Calculated properties

LDA gives CsMgRhCl6 (#149) a calculated smallest direct gap of 1.794 eV.
r2SCAN+rVV10 shifted to the HSE06 gap gives PBr5 (Pbcm) a refractive index at 589 nm (along a) of 2.59, a refractive index at 589 nm (along b) of 2.61 and a refractive index at 589 nm (along c) of 2.45.
PET-OMAD-S (machine-learned potential) predicts that palladium ditelluride (#164) has an elastic constant C44 of 30.45 GPa, a Poisson's ratio (Hill average) of 0.336, a longitudinal speed of sound in a polycrystal of 3.660 km/s, a transverse speed of sound in a polycrystal of 1.817 km/s and an elastic Debye temperature of 211.2 K. Experiment gives it a Debye temperature of 202 K (trigonal CdI2 type, single crystal, calorimetric, thermal relaxation calorimetry).
r²SCAN gives Sc2CoCu (P4/mmm) an interband ε2 (0.5 eV) of 34, an interband ε2 (0.75 eV) of 18, an interband ε2 (1 eV) of 12, an interband ε2 (1.25 eV) of 10, an interband ε2 (1.5 eV) of 11 and an interband ε2 (2 eV) of 13.
r²SCAN gives La2Ni4Sb3P (P-4m2) a resistivity times mean free path along worst axis of 43.7 ×10⁻¹⁶ Ω m².
r²SCAN predicts that the 99Ru Mössbauer spectrum of Y4RuGa (C2/c) has an isomer shift against Ru metal (Ru) of 0.18 mm/s, a quadrupole coupling (Ru) of -1.04 mm/s, a field gradient Vzz (Ru) of -13.5 ×10²¹ V/m² and a field gradient's asymmetry (Ru) of 0.66.
r²SCAN predicts that Hf2TiWNi2Si6 (#8) has a formation energy of -0.43 eV per atom.
r²SCAN predicts that Hf2Ti4Sn3C3 (#15) has an electrons per atom (filled shells, Hf 5d) of 3.1, an electrons per atom (filled shells, Ti 3d) of 2.8, a band centre from the Fermi level (filled shells, Ti 3d) of -2.56 eV, an electrons per atom (filled shells, Sn 5s) of 1.4, a band centre from the Fermi level (filled shells, Sn 5s) of -7.88 eV and an electrons per atom (filled shells, Sn 5p) of 2.8.
r²SCAN gives Ba2CdO3 (#139) (at the lattice parameters of Sr2CdO3) a shear modulus (Hill average) of 31.42 GPa, a Young's modulus (Hill average) of 88.02 GPa, an elastic constant C11 of 188.4 GPa, an elastic constant C12 of 141.9 GPa and an elastic constant C13 of 98.80 GPa.
r2SCAN+U predicts that nickel germanate (#62) has a formation energy of -1.54 eV per atom.
MACE-MPA-0+D3(BJ) (machine-learned potential) gives a 2D slab of HfPt4S4Se6 (#8) (layer number N = 1) a cleavage energy of 0.60 J/m².
r2SCAN+rVV10 predicts that Pt3RhTe8 (#12) has a unscreened plasma energy of free electrons of 3.63 eV, a least unscreened plasma energy over polarisations of 2.97 eV, a lowest plasmon of 19.05 eV, a plasmonic quality −ε1/ε2 at 633 nm of 0.01, a sunlight absorbed by an opaque piece of 41 % and a daylight through a 10 nm film of 17 %.
r²SCAN predicts that MgNb2Si (#100) has a formation energy of -0.35 eV per atom.
r2SCAN+rVV10 predicts that the (011) surface of CeYbSe3 (Cmcm) (ending in Se over Se, Se and Ce2Yb2) has a surface energy of 0.65 J/m².
HSE06 with spin–orbit coupling predicts that Cd0.625Mg0.375S0.1875Se0.8125/Cd0.4375Mg0.5625S0.625Se0.375 on InP(110) has an electron barrier from the first layer into the second of 0.206 eV, a hole barrier from the first layer into the second of 0.419 eV, a calculated first layer's gap of 2.155 eV and a calculated second layer's gap of 2.780 eV.
r2SCAN+U predicts that MnAl2TeO8 (#65) has a vibrational free energy (50 K) of 86 meV/atom, a vibrational free energy (100 K) of 86 meV/atom, a vibrational free energy (200 K) of 81 meV/atom, a vibrational free energy (298 K) of 71 meV/atom, a vibrational free energy (600 K) of 9 meV/atom and a vibrational free energy (1000 K) of -127 meV/atom.
optB88-vdW gives ZnCdAs4 (#22) (superlattice with a 1 + 1 repeat) a formation energy of -0.06 eV per atom.
HSE06 predicts that Ba3InSe4Cl (#140) has an electronic permittivity of 5.12, a refractive index of 2.26, a birefringence of 0.101, a reflectance below the gap of 0.150 and an electronic polarisability of 38.0 Å³ per formula unit.
r2SCAN with spin–orbit coupling gives n-type carriers in KLi2BO3 (#62) a Seebeck coefficient at 900 K (doping 1e+18 per cm³) of -567 μV/K, a Seebeck coefficient at 900 K (doping 1e+19 per cm³) of -369 μV/K and a Seebeck coefficient at 900 K (doping 1e+20 per cm³) of -183 μV/K.
r2SCAN+rVV10 predicts that KPt2Se3 (#166) has an elastic constant (C11) of 89.2 GPa, an elastic constant (C12) of 32.6 GPa, an elastic constant (C13) of 19.7 GPa, an elastic constant (C33) of 34.9 GPa, an elastic constant (C44) of 11.0 GPa and an elastic constant (C14) of -2.0 GPa.
HSE06 predicts that K2PdF8 (C2/m) has a calculated band gap of 0.21 eV.
LDA predicts that L12 MgPt3 has a density of states within about 0.4 eV of the Fermi level of 0.746 states/eV per atom, a shear modulus (Hill average) of 100.2 GPa, a Young's modulus (Hill average) of 262.3 GPa, an elastic constant C11 of 318.1 GPa, an elastic constant C12 of 184.4 GPa and an elastic constant C44 of 131.4 GPa.
r2SCAN+rVV10 predicts that KInS2 (#15) has a hydrostatic bulk modulus of 28.2 GPa.
r²SCAN predicts that Y2Au6In (I4/mmm) has a root-mean-square Fermi velocity of 7.95 10⁵ m/s, a plasma frequency along a of 5.79 eV, a plasma frequency along b of 5.79 eV and a plasma frequency along c of 3.54 eV.